| compound | unit cell volume [Å³], experimental |
|---|---|
| Ti2SC (P63/mmc, Z = 2, powder, 298 K, synchrotron X-ray diffraction) | 99.91 |
| ThSiO4 (thorite (zircon type), I41/amd, Z = 4, 298 K, X-ray diffraction) | 322.8 |
| Mn2Sb2O7 (Fd-3m, 88 atoms per cell, neutron powder diffraction) | 1033 |
| HoAl3 (HoAl3 type, hR20, R-3m, hexagonal axes, Z = 15) | 1140 |